Within r²SCAN, Bi2 Br1 O4 Sm1 [P4/mmm] (at a temperature of 600 K) is found to have a median group speed of heat-carrying modes in the direction of poorest heat conduction of 1.6 km/s and a median lifetime of heat-carrying phonons along the direction of lowest thermal conductivity of 26 ps.
Within PBEsol, Cd7Se6Te [R3m] is found to have an elastic stiffness constant C44 of 12.96 GPa, a Poisson's ratio from the Hill-averaged bulk and shear moduli of 0.365, a longitudinal sound velocity vl (polycrystalline) of 3.503 km/s, an isotropic aggregate VS of 1.616 km/s and a ΘD (elastic) of 176.5 K.
orthorhombic MnCoSi [Pnma] (+2% axial strain in the [010] direction) was studied in PBEsol+DMFT, where its largest local d moment surviving at long times in the paramagnet equals 2.994 μB and its largest instantaneous d-shell moment m_inst equals 3.270 μB.
molybdenum iron germanide (MoFeGe) [F-43m] was studied in r²SCAN (remark: without LO-TO splitting), where its highest-frequency Γ mode without LO–TO splitting equals 297 cm⁻¹.
Within r²SCAN, cubic BaBiO3 [Fm-3m] is found to have a λ at the reflectance dip of 560 nm and a reflectivity at the dip wavelength of 6 %.
Within r²SCAN, the Ti-Pd-Pt compound Ti4Pd2Pt3 [C2/m] is found to have a density of states at the Fermi energy including spin-orbit interaction of 0.63 per eV per atom.
Within r²SCAN, As4 Cd1 Ga1 In1 Si1 [I-4] is found to have a formation energy from the elements of -0.31 eV per atom.
Within r²SCAN, strontium calcium yttrium sulfide (SrCa2YS4) [P2/m] is found to have a reflectance (λ = 450 nm) of 10 %, a reflectance (λ = 550 nm) of 6 %, a reflectance (λ = 633 nm) of 3 % and a reflectance (λ = 650 nm) of 3 %.
The (101) surface of Na2TiGeO5 [P4/nmm] (ending in half a plane of Na over 2 O, from the bulk band edges) was studied in r²SCAN, where its conduction band minimum below the vacuum level equals 1.96 eV.
Within r²SCAN, Ca4 Na2 Ni3 O12 Sc1 [C2] is found to have a shear modulus μ of 69 GPa and an elastic modulus of 174 GPa.
orthorhombic ZnSb [Pbca] was studied in revPBE, where its formation energy from the elements equals -0.04 eV per atom. Experiment gives ZnSb (Pbca) a formation enthalpy of -15.8 kJ/mol (at 298 K, by drop solution calorimetry).
Within PBEsol, the (110) surface of Ga-Sn compound Ga8Sn [I4/mmm] (6.1-Å-thick slab) (remark: doubtful) is found to have a density of states within about 0.2 eV of the Fermi energy of 0.395 states/eV per atom.
Within HSE06 with spin-orbit coupling where it matters, averaged at 300 K, over all directions, indium aluminum nitride (InAl3N4) [Cm] is found to have an average hole effective mass (HSE06) of 1.48 m_e.
Within r²SCAN, ZrTiIr6 [Fm-3m] (+1.6% uniaxial strain along [001], other dimensions held) is found to have a density of states within about 0.2 eV of the Fermi energy of 0.714 states/eV per atom, an energy difference ΔE with respect to the unstrained lattice of 5.114 meV atom⁻¹ and a uniaxial stress σ (positive in tension) of 6.911 GPa.
B1 N5 Zr3 [P4/ncc] was studied in r²SCAN, where its net spin moment equals 0.00 μ_B/atom.
wurtzite GeSi [P63mc] (temperature: 300) was studied in PBEsol, where its lattice thermal conductivity along the most conductive direction at 300 K from the Boltzmann transport equation with PBEsol equals 98.02 W/m-K, its PBEsol-BTE mean phonon thermal conductivity at 300 K neglecting phonon-isotope scattering equals 118.98 W/m-K, its relative contribution of four-phonon processes to the scattering of heat-carrying modes at 300 K, from the Boltzmann transport equation with the PBEsol functional equals 16.7 %, its MFP above which phonons contribute half of κL at 300 K from the Boltzmann transport equation with PBEsol equals 847.6 nm, its a-axis lattice thermal conductivity at 300 K (BTE, PBEsol) equals 98.02 W/m-K and its b-axis lattice thermal conductivity κ_lat at 300 K (PBEsol, phonon BTE) equals 98.02 W/m-K.